crystal  symmetry  case  theory  remark  result  experimental value
monoclinic S2 Se2 Y3  C2/m  -  r²SCAN+rVV10  -  bulk modulus 60 GPa  -
UCoP2  P4/nmm  -  r2SCAN  -  band centre from the Fermi level (filled shells, P 3p) -4.11 eV  -
hexagonal Ni1 Pt3  P63/mmc  (10-10) surface, terminated by 2 Pt over NiPt  r2SCAN  -  work function 5.3 eV  -
beta-silicon nitride  -  Si-site Sn (Sn(Si))  HSE06  -  transition level above valence band (0/-2) 4.28 eV; transition level below conduction band (0/-2) 1.50 eV  -
monoclinic Cd2 O5 U1  C2/c  (100) surface, terminated by O over Cd, from the bulk band edges  HSE06  -  surface ionization energy 7.2 eV  -
SrAl2O4  Ama2  -  AM05  doubtful: it includes the strain energy of another functional's geometry  formation energy -3.1 eV per atom  SrAl2O4 (P21): formation enthalpy = -2325 kJ/mol (298 K, Barin's thermochemical tables)
monoclinic Cl4 Cs2 Pb1  C2/m  -  HSE06  -  calculated smallest direct gap 4.493 eV  -
triclinic Ag1 Bi1 P2 S6  P-1  -  r²SCAN+SOC  The undoped crystal's own electrons and holes change the coefficient by 10 μV/K or more up to 10¹⁸ per cm³ at 900 K, and the second set's often at heavier doping and lower temperature too. Those values hang on the gap, and on giving electrons and holes the same relaxation time. r2SCAN usually makes a gap too narrow. HSE06 gives these bands a gap of 1.56 eV  undoped Seebeck coefficient (best conducting, 600 K) -304 μV/K; undoped Seebeck coefficient (best conducting, 900 K) -197 μV/K; undoped Seebeck coefficient (second, 600 K) -826 μV/K; undoped Seebeck coefficient (second, 900 K) -508 μV/K; undoped Seebeck coefficient (third, 600 K) -289 μV/K; undoped Seebeck coefficient (third, 900 K) -126 μV/K  -
monoclinic O6 Te2 Ti1  P21/c  -  r²SCAN shifted to the HSE06 gap  -  onset of direct absorption at 1 per μm 4.25 eV; calculated onset above band gap 0.21 eV; onset of direct absorption at 10 per μm 4.41 eV; direct absorption at 589 nm 0.00 per μm; efficiency of an ideal solar cell 0.5 μm thick by direct absorption 0.0 %  -
tetragonal Al6 Co1 Sr1  P4/mmm  -  r2SCAN  -  mean Bader charge (Sr) 1.26 e; mean Bader charge (Co) -3.34 e; mean Bader charge (Al) 0.35 e  -
tetragonal Ba3 F2 In2 O5  I4/mmm  -  r2SCAN  -  electron mass (in the ab plane) 0.28 m_e; electron mass (along c) 1.0 m_e  -
orthorhombic Ag1 Al2 Mg1 Sr1  Imm2  -  HSE06  -  density of states within about 0.4 eV of the Fermi level 0.409 states/eV per atom  -
hexagonal Rh1 Sn1 Y1  P-62m  -  PBEsol+SOC  -  superconducting gap 0.15 meV; gap spread 200 %; London penetration depth 78 nm; coherence length 320 nm; Sommerfeld coefficient with phonon enhancement 6.7 mJ/(K² mol of formula units); states of both spins at Fermi level 0.61 per eV per atom  -
tetragonal Ga1 Ru2 W1  P4/mmm  -  rSCAN  -  density of states within about 0.2 eV of the Fermi level 0.588 states/eV per atom; mean Fermi velocity 4.946 10⁵ m/s  -
orthorhombic disilicon dinitride oxide  -  diffusion of interstitial Sn, charge state 0  r2SCAN  -  migration barrier (along [0 0 1]) 0.99 eV  -
monoclinic As1 Cu2 Ni1 O6  C2/c  -  r²SCAN+U  -  elastic constant (C11) 320 GPa; elastic constant (C12) 65.3 GPa; elastic constant (C13) 122 GPa; elastic constant (C22) 164 GPa; elastic constant (C23) 81.6 GPa; elastic constant (C33) 313 GPa  -
YMgGa  P-62m  (10-10) surface, ending in Y over Ga  r2SCAN  -  tensile surface stress averaged over directions 0.8 N/m  -
orthorhombic SrCuO2  -  shear strain of +2.4% between the [010] and [001] directions  PET-OMat-S (machine-learned potential)  -  lowest optical phonon at the zone centre (negative if imaginary) 83.11 cm⁻¹  -
orthorhombic La1 Pt1  Pnma  -  r2SCAN  -  absorption of a small sphere in water (400 to 700 nm) 14 μm²/μm³; absorption of a small sphere in water (700 to 1350 nm) 8.7 μm²/μm³  -
AgBiZrS4  Imma  -  HSE06+SOC  -  undoped conductivity over relaxation time (900 K) 0.0021 ×10¹⁸ per Ω m s  -
monoclinic Mo2S3 (molybdenum sesquisulfide)  P21/m  -  r2SCAN  -  mean Bader basin volume (Mo) 12.9 Å³; mean Bader basin volume (S) 19.2 Å³  -
cubic O8 Sn1 Te3  Ia-3  -  r²SCAN+SOC  -  valence spin splitting 0.00 meV; valence spin splitting coefficient α 0.00 eV Å; conduction spin splitting 0.00 meV; conduction spin splitting coefficient α 0.00 eV Å  -
rhombohedral Ir1 K1 Sr2  R-3m  -  r²SCAN+rVV10  -  volume 45 Å³ per atom  -
1L platinum diselenide in contact with iridium ditelluride  -  -  r²SCAN+rVV10  -  unrelaxed work of separation 0.349 J/m²; spacing 3.16 Å; work function of the contact 5.14 eV  -